Simulation summary

PBEsol+DMFT at 600 K with a fixed double counting, paramagnetic predicts that Ti2V3N5 (space group C2/m, no. 12) has a PM-state E_gap (DMFT) of 0.0 eV, a mass renormalisation factor within DMFT of 1.79, a Sommerfeld constant per formula unit calculated within DMFT of 32.4 mJ/(mol K²), a largest equal-time local moment ⟨m_z²⟩^(1/2) from dynamical mean-field theory (DMFT) of 1.88 μ_B and a largest long-lived local moment of the paramagnet along a single axis from dynamical mean-field theory of 0.69 μ_B. r2SCAN+DMFT at 600 K with J = 1 eV and a fixed double counting, paramagnetic gives Fe6Co2Al (space group P-3m1) (j: 1.0, double counting: fixed, bands: r2scan, kelvin: 600) a PM-state E_gap (DMFT) of 0.0 eV, a largest long-lived local moment of the paramagnet along a single axis from dynamical mean-field theory of 2.48 μ_B and a largest equal-time local moment ⟨m_z²⟩^(1/2) from dynamical mean-field theory (DMFT) of 2.73 μ_B. r2SCAN+DMFT at 600 K with a fixed double counting, paramagnetic predicts that VRu3Si2 (space group P4/nmm) (double counting: fixed, bands: r2scan, kelvin: 600) has a PM-state E_gap (DMFT) of 0.0 eV, a largest long-lived local moment of the paramagnet along a single axis from dynamical mean-field theory of 0.72 μ_B and a largest equal-time local moment ⟨m_z²⟩^(1/2) from dynamical mean-field theory (DMFT) of 1.90 μ_B. PBEsol+DMFT at 600 K with a fixed double counting, paramagnetic predicts that Li3MgNiZn3P4 (space group P-43m) (double counting: fixed, kelvin: 600) has a PM-state E_gap (DMFT) of 0.5 eV, a largest long-lived local moment of the paramagnet along a single axis from dynamical mean-field theory of 0.80 μ_B and a largest equal-time local moment ⟨m_z²⟩^(1/2) from dynamical mean-field theory (DMFT) of 1.03 μ_B. PBEsol+DMFT at 600 K with a fixed double counting, paramagnetic gives Mn3AlB (space group Pm-3m, no. 221) (double counting: fixed, bands: pbesol, kelvin: 600) a PM-state E_gap (DMFT) of 0.0 eV, a largest long-lived local moment of the paramagnet along a single axis from dynamical mean-field theory of 2.50 μ_B and a largest equal-time local moment ⟨m_z²⟩^(1/2) from dynamical mean-field theory (DMFT) of 2.96 μ_B. PBEsol+DMFT at 600 K with no U on the anions and a fixed double counting, paramagnetic predicts that CoPd6AuSe4S4 (space group P-4, no. 81) (double counting: fixed, bands: pbesol, kelvin: 600) has a PM-state E_gap (DMFT) of 0.0 eV, a mass renormalisation factor within DMFT of 1.74, a Sommerfeld constant per formula unit calculated within DMFT of 21.7 mJ/(mol K²), a largest long-lived local moment of the paramagnet along a single axis from dynamical mean-field theory of 1.10 μ_B and a largest equal-time local moment ⟨m_z²⟩^(1/2) from dynamical mean-field theory (DMFT) of 1.52 μ_B. PBEsol+DMFT at 600 K, paramagnetic predicts that FeTe (space group P63/mmc) (double counting: following, bands: pbesol, kelvin: 600) has a PM-state E_gap (DMFT) of 0.0 eV, a largest long-lived local moment of the paramagnet along a single axis from dynamical mean-field theory of 3.62 μ_B and a largest equal-time local moment ⟨m_z²⟩^(1/2) from dynamical mean-field theory (DMFT) of 3.68 μ_B. PBEsol+DMFT at 600 K with a fixed double counting, paramagnetic predicts that CoPd2Au2 (space group I4/mmm, no. 139) (double counting: fixed, bands: pbesol, kelvin: 600) has a PM-state E_gap (DMFT) of 0.0 eV, a largest long-lived local moment of the paramagnet along a single axis from dynamical mean-field theory of 1.89 μ_B and a largest equal-time local moment ⟨m_z²⟩^(1/2) from dynamical mean-field theory (DMFT) of 2.00 μ_B. PBEsol+DMFT at 600 K with a fixed double counting, paramagnetic predicts that CrNiP (space group Pnma) has a PM-state E_gap (DMFT) of 0.0 eV, a largest equal-time local moment ⟨m_z²⟩^(1/2) from dynamical mean-field theory (DMFT) of 3.06 μ_B and a largest long-lived local moment of the paramagnet along a single axis from dynamical mean-field theory of 2.53 μ_B. PBEsol+DMFT at 600 K with a fixed double counting, paramagnetic gives Mn2TcSi (space group I4/mmm) (double counting: fixed, bands: pbesol, kelvin: 600) a PM-state E_gap (DMFT) of 0.0 eV, a largest long-lived local moment of the paramagnet along a single axis from dynamical mean-field theory of 1.96 μ_B and a largest equal-time local moment ⟨m_z²⟩^(1/2) from dynamical mean-field theory (DMFT) of 2.68 μ_B. PBEsol+DMFT at 600 K with a fixed double counting, paramagnetic gives TbCoSn2 (space group P2_1/m, no. 11) (remark: 4f levels left out; 4f moments left out) a PM-state E_gap (DMFT) of 0.0 eV, a mass renormalisation factor within DMFT of 1.26, a Sommerfeld constant per formula unit calculated within DMFT of 7.0 mJ/(mol K²), a largest equal-time local moment ⟨m_z²⟩^(1/2) from dynamical mean-field theory (DMFT) of 1.39 μ_B and a largest long-lived local moment of the paramagnet along a single axis from dynamical mean-field theory of 0.19 μ_B. PBEsol+DMFT at 600 K with a fixed double counting, paramagnetic predicts that CdTi2Se4 (space group C2/m) has a PM-state E_gap (DMFT) of 0.0 eV, a mass renormalisation factor within DMFT of 1.60, a Sommerfeld constant per formula unit calculated within DMFT of 31.2 mJ/(mol K²), a largest equal-time local moment ⟨m_z²⟩^(1/2) from dynamical mean-field theory (DMFT) of 1.59 μ_B and a largest long-lived local moment of the paramagnet along a single axis from dynamical mean-field theory of 0.52 μ_B. r2SCAN+DMFT at 600 K with a fixed double counting, paramagnetic predicts that Mn2CoGe (space group I-4m2, no. 119) (double counting: fixed, kelvin: 600) has a PM-state E_gap (DMFT) of 0.0 eV and a largest equal-time local moment ⟨m_z²⟩^(1/2) from dynamical mean-field theory (DMFT) of 3.02 μ_B. r2SCAN+DMFT at 600 K with a fixed double counting, paramagnetic gives CaCu5-type lanthanum pentanickel (space group P6/mmm, no. 191) (double counting: fixed, bands: r2scan, kelvin: 600) a PM-state E_gap (DMFT) of 0.0 eV. Experiment gives LaNi5 (P6/mmm) a band gap of 0 eV (a metal, no gap). r2SCAN+DMFT at 600 K with J = 0.35 eV and a fixed double counting, paramagnetic gives TiCrGe (space group P-62m, no. 189) (j: 0.35, double counting: fixed, bands: r2scan, kelvin: 600) a PM-state E_gap (DMFT) of 0.0 eV, a mass renormalisation factor within DMFT of 1.40, a Sommerfeld constant per formula unit calculated within DMFT of 20.6 mJ/(mol K²), a largest long-lived local moment of the paramagnet along a single axis from dynamical mean-field theory of 0.53 μ_B and a largest equal-time local moment ⟨m_z²⟩^(1/2) from dynamical mean-field theory (DMFT) of 1.83 μ_B. r2SCAN+DMFT at 600 K with a fixed double counting, paramagnetic gives Mo2MnB2 (space group P4/mbm, no. 127) (double counting: fixed, bands: r2scan, kelvin: 600) a PM-state E_gap (DMFT) of 0.0 eV and an instantaneous local moment from dynamical mean-field theory of 2.51 μ_B. r2SCAN+DMFT at 600 K with a fixed double counting, paramagnetic gives AgNiO3 (space group R-3, no. 148) (double counting: fixed, bands: r2scan, kelvin: 600) a PM-state E_gap (DMFT) of 0.0 eV, a mass renormalisation factor within DMFT of 1.31, a Sommerfeld constant per formula unit calculated within DMFT of 11.3 mJ/(mol K²), a largest long-lived local moment of the paramagnet along a single axis from dynamical mean-field theory of 0.19 μ_B and a largest equal-time local moment ⟨m_z²⟩^(1/2) from dynamical mean-field theory (DMFT) of 1.22 μ_B. PBEsol+DMFT at 600 K, paramagnetic predicts that MnHf3N3 (space group P4/nmm, no. 129) (double counting: following, bands: pbesol, kelvin: 600) has a PM-state E_gap (DMFT) of 0.0 eV, a long-time μ_loc (DMFT) of 2.20 μ_B and an instantaneous local moment from dynamical mean-field theory of 2.85 μ_B. r2SCAN+DMFT at 600 K with a fixed double counting, paramagnetic gives Hf3RuRh4 (space group Pbam, no. 55) a PM-state E_gap (DMFT) of 0.0 eV, a mass renormalisation factor within DMFT of 1.11, a Sommerfeld constant per formula unit calculated within DMFT of 9.6 mJ/(mol K²), an instantaneous local moment from dynamical mean-field theory of 1.438 μ_B and a long-time μ_loc (DMFT) of 0.06 μ_B. r2SCAN+DMFT at 600 K, paramagnetic gives nickel disulphide (NiS2) (space group Pnnm, no. 58) (double counting: following, bands: r2scan, kelvin: 600) a PM-state E_gap (DMFT) of 0.0 eV, a largest long-lived local moment of the paramagnet along a single axis from dynamical mean-field theory of 0.44 μ_B and a largest equal-time local moment ⟨m_z²⟩^(1/2) from dynamical mean-field theory (DMFT) of 1.10 μ_B. In the lab, NiS2 (pyrite, Pa-3) shows a band gap of 0.3 eV. PBEsol+DMFT at 600 K with a fixed double counting, paramagnetic gives L21 Fe2TiGa a PM-state E_gap (DMFT) of 0.0 eV, a mass renormalisation factor within DMFT of 1.70, a Sommerfeld constant per formula unit calculated within DMFT of 22.9 mJ/(mol K²), a largest equal-time local moment ⟨m_z²⟩^(1/2) from dynamical mean-field theory (DMFT) of 1.85 μ_B and a largest long-lived local moment of the paramagnet along a single axis from dynamical mean-field theory of 0.59 μ_B. r2SCAN+DMFT at 600 K with J = 0.73 eV and a fixed double counting, paramagnetic predicts that Sc2Mn3Si (space group P6_3/mmc, no. 194) (j: 0.73, double counting: fixed, bands: r2scan, kelvin: 600) has a PM-state E_gap (DMFT) of 0.0 eV, a largest long-lived local moment of the paramagnet along a single axis from dynamical mean-field theory of 0.85 μ_B and a largest equal-time local moment ⟨m_z²⟩^(1/2) from dynamical mean-field theory (DMFT) of 2.25 μ_B. PBEsol+DMFT at 600 K with a fixed double counting, paramagnetic predicts that C14 Laves phase TaFe2 (double counting: fixed, bands: pbesol, kelvin: 600) has a PM-state E_gap (DMFT) of 0.0 eV, a mass renormalisation factor within DMFT of 1.52, a Sommerfeld constant per formula unit calculated within DMFT of 12.1 mJ/(mol K²), a largest long-lived local moment of the paramagnet along a single axis from dynamical mean-field theory of 0.45 μ_B and a largest equal-time local moment ⟨m_z²⟩^(1/2) from dynamical mean-field theory (DMFT) of 1.85 μ_B. In the lab, TaFe2 (P63/mmc) shows a band gap of 0 eV (metallic, no gap). PBEsol+DMFT at 600 K with a fixed double counting, paramagnetic predicts that quasi-skutterudite Ca3Rh4Sn13 has a PM-state E_gap (DMFT) of 0.0 eV, a mass renormalisation factor within DMFT of 1.02, a Sommerfeld constant per formula unit calculated within DMFT of 26.8 mJ/(mol K²), a largest equal-time local moment ⟨m_z²⟩^(1/2) from dynamical mean-field theory (DMFT) of 1.12 μ_B and a largest long-lived local moment of the paramagnet along a single axis from dynamical mean-field theory of 0.00 μ_B. In the lab, Ca3Rh4Sn13 (Pm-3n) shows a band gap of 0 eV (ternary stannide, a metal, no gap). PBEsol+DMFT at 600 K with a fixed double counting, paramagnetic predicts that V2Co3RhGa2 (space group Pn-3m, no. 224) (double counting: fixed, bands: pbesol, kelvin: 600) has a PM-state E_gap (DMFT) of 0.0 eV, a mass renormalisation factor within DMFT of 2.08, a Sommerfeld constant per formula unit calculated within DMFT of 77.2 mJ/(mol K²), a largest long-lived local moment of the paramagnet along a single axis from dynamical mean-field theory of 0.69 μ_B and a largest equal-time local moment ⟨m_z²⟩^(1/2) from dynamical mean-field theory (DMFT) of 1.87 μ_B. r2SCAN+DMFT at 600 K with a fixed double counting, paramagnetic predicts that Ti2Fe4Al3 (space group R-3m, no. 166) (double counting: fixed, bands: r2scan, kelvin: 600) has a PM-state E_gap (DMFT) of 0.0 eV, a mass renormalisation factor within DMFT of 1.40, a Sommerfeld constant per formula unit calculated within DMFT of 26.5 mJ/(mol K²), a largest long-lived local moment of the paramagnet along a single axis from dynamical mean-field theory of 0.40 μ_B and a largest equal-time local moment ⟨m_z²⟩^(1/2) from dynamical mean-field theory (DMFT) of 1.66 μ_B.